DFT results

* Ca2TiO3F2 in P4/nmm, #129, on the lattice of Sr2TiO3F2: PBEsol0 calculated minimum direct band gap 5.273 eV
* RbMgH2F in P4/mmm, #123: r²SCAN+D3(BJ) calculated minimum direct band gap 4.633 eV
* GaS in R-3m, #166, -1.5% uniaxial strain along [0001], other dimensions held: TPSSh calculated minimum direct band gap 2.355 eV; vs expt.: GaS (3-layer polytype, R-3m): band gap = 2.55 eV (film, room-temperature photoluminescence)
* ScC3O6H3 in R3m, #160, on the lattice of YC3O6H3: r2SCAN calculated minimum direct band gap 3.828 eV
* ordered In0.5Al0.5P0.5As0.5 in P3m1, #156, +4.5% shear strain between [1-100] and [0001]: HSE06 calculated minimum direct band gap 1.668 eV
* ordered InAs0.8Sb0.2 in I-4m2, #119: B3LYP calculated minimum direct band gap 0.200 eV
* Ba3SrNb2O9 in P-3m1, -4.5% biaxial strain in the (10-10) plane: LDA calculated minimum direct band gap 2.870 eV
* half-Heusler TaPtGa, -2% uniaxial strain along [110]: DD-RSH-CAM calculated minimum direct band gap 0.901 eV
* Pb2Zn2SSe3 in R3m: HSE12s calculated minimum direct band gap 1.655 eV
* Ba2LaTaO6 in C2/m, #12: ωB97X calculated minimum direct band gap 10.32 eV
* BN in F-43m, +0.8% biaxial strain in the (110) plane: HSE06 calculated minimum direct band gap 10.27 eV; vs expt.: BN (hexagonal (layered), P63/mmc): smallest direct gap = 6.42 eV (film, 300 K, photocurrent excitation spectroscopy)
* MgZn4SSe4 in I-4m2: r²SCAN+D4 calculated minimum direct band gap 2.265 eV
* BeCd3O4 in I-42m, #121: HISS calculated minimum direct band gap 2.575 eV
* SrAg2S2 in I4/mmm, #139: PBE0 calculated minimum direct band gap 2.312 eV
* ilmenite-type ZnGeO3 in R-3, #148, +1.2% biaxial strain in the (0001) plane: HSE06 calculated minimum direct band gap 4.423 eV
* LiRbK2OI2 in I4mm, #107: rSCAN calculated minimum direct band gap 2.245 eV